At the r²SCAN level, Cd3Zn3B4O12 (R3, no. 146) shows an energy above hull of 28 meV/atom, a cohesive energy of 5.01 eV/atom and a density of 5.06 g/cm³.

According to HSE, h-FeLuO3 (P6_3cm, no. 185) has a theoretical band gap of 3.02 eV. In experiments on FeLuO3 (P63cm), the optical gap is 2.0 eV (give or take 0.1, taking the gap as direct, at an unstated temperature, by optical absorption, on a film).

At the r2SCAN+U level, V3Na3O8 (P-3, no. 147) shows a density of 3.31 g/cm³ and an energy above competing phases of 26 meV/atom.

According to HSE06+SOC, holes in In2La2BaS7 (Pbam, no. 55) has a Seebeck coefficient at 300 K (doping 1e+18 per cm³) of 475 μV/K, a Seebeck coefficient at 300 K (doping 1e+19 per cm³) of 282 μV/K, a Seebeck coefficient at 300 K (doping 1e+20 per cm³) of 129 μV/K and a Seebeck coefficient at 300 K (doping 1e+21 per cm³) of 100 μV/K.